First-principles data

When rhombohedral Mn2YBiO6 in #146 is calculated with DFT (PBEsol), the volume is 11.6 Å³ per atom.
When orthorhombic Nb12In3Al in #47 is calculated with DFT (r2SCAN), the volume is 18.4 Å³ per atom.
When InSe3 in P1 is calculated with rev-vdW-DF2, the volume is 28.8 Å³ per atom.
When Tl4PbTe3 in I4/mcm is calculated with vdW-DF2, the volume is 38.6 Å³ per atom. In the lab, it shows a volume of 31.96 Å³/atom (diffraction).
When calcite-type magnesium carbonate (at 5 GPa) is calculated with PET-OMAD-S (machine-learned potential), the volume is 8.9 Å³ per atom. Measurements on MgCO3 (R-3c) at ambient pressure find a volume of 9.32 Å³/atom (diffraction).
We ran DFT (r2SCAN) on monoclinic Sn4GeSiC2 in #6 and found that its volume is 22.5 Å³ per atom.
When tetragonal Sc5RuPd4 in #123 is calculated with DFT (r2SCAN), the volume is 17.5 Å³ per atom.
When trigonal MgNpRuO6 in #150 is calculated with DFT (r2SCAN), the volume is 11.7 Å³ per atom.
We ran DFT (r2SCAN) on cubic V7Pt in #229 and found that its volume is 13.3 Å³ per atom.
We ran DFT (PBEsol) on rhombohedral In5NSb4 in #160 and found that its volume is 30.5 Å³ per atom.
We ran DFT (r2SCAN) on monoclinic LaY2ZrN4 in #10 and found that its volume is 14.8 Å³ per atom.
We ran DFT (r2SCAN) on orthorhombic lanthanum cuprate (-3% biaxial strain in the (001) plane) and found that its volume is 13.3 Å³ per atom. Experimentally, unstrained La2CuO4 (Cmce) has a volume of 13.63 Å³/atom (diffraction).
When Mg3BN3 in P4/mmm is calculated with TPSS, the volume is 10.8 Å³ per atom. As measured, Mg3BN3 (P63/mmc) has a volume of 12.46 Å³/atom (diffraction).
We ran r2SCAN+U on monoclinic Cs2Co3F8 in #12 and found that its volume is 17.8 Å³ per atom.
When tetragonal TiHf2Ga in #123 is calculated with DFT (r2SCAN), the volume is 18.6 Å³ per atom.
We ran DFT (LDA) on SbI3 in P-31m and found that its volume is 39.1 Å³ per atom. In experiments on SbI3 (R-3), the volume is 42.20 Å³/atom (diffraction).